formula; symmetry; case; theory; volume [Å³/atom]; expt.
BaCoF6; C2/m, No. 12; -; r2SCAN+U; 13.6; -
Cs2BaCaZnSe4; Cm, No. 8; -; PBEsol; 35.0; -
Rh2ZnGa; Fm-3m, No. 225; -; r2SCAN; 13.3; -
CuGaCl4; I-4, No. 82; -; r2SCAN; 25.1; CuGaCl4 (P-42c): volume 24.90 Å³/atom (288 K, diffraction)
BiCuHf2N4; Cmcm, No. 63; -; WC; 12.7; -
A15 V3Si; Pm-3n; -; AM05; 12.6; volume 13.30 Å³/atom (diffraction)
C6F8O4; P-1; -; rVV10; 11.9; -
C13H16N4O7; P-1, No. 2; -; r2SCAN+rVV10; 8.9; -
Ta8AlGaGe2; P422; -1.2% biaxial strain in the (001) plane; PET-OMAD-S (machine-learned potential); 16.3; -
CoNi3Cu2; P3m1, No. 156; -; EAM (force field); 11.2; -
Ag8In8SbTe7S7I; P1; -; HSEsol; 28.8; -
NbAg; Cmme; -; r2SCAN; 17.6; -